First-principles data

According to r2SCAN, tetragonal Pd$_{2}$CaP$_{2}$ (#139) has a λ of 0.47, a percentage of the electron-phonon coupling constant λ from the three lowest branches of 35 %, a superconducting transition temperature of 0.78 K, a superconducting Tc from anisotropic theory of 1.1 K, a McMillan T$_{c}$ of 0.91 K and a superconducting transition temperature from the Allen–Dynes formula of 0.93 K. Experimentally, it has an electron–phonon coupling constant of 0.46 (single crystal, by McMillan's formula) and a superconducting temperature of 1 K (by heat capacity, on a single crystal). According to r2SCAN, orthorhombic RhNi$_{3}$Sc$_{4}$ (#47) has a λ of 0.24, a percentage of the electron-phonon coupling constant λ from the three lowest branches of 27 %, a superconducting transition temperature of 0.00 K, a superconducting Tc from anisotropic theory of 0.00 K, a Sommerfeld constant γ including the electron-phonon factor (1 + λ) of 14 mJ/(K² mol of formula units) and a total DOS at the Fermi level (both spins) of 0.60 per eV per atom.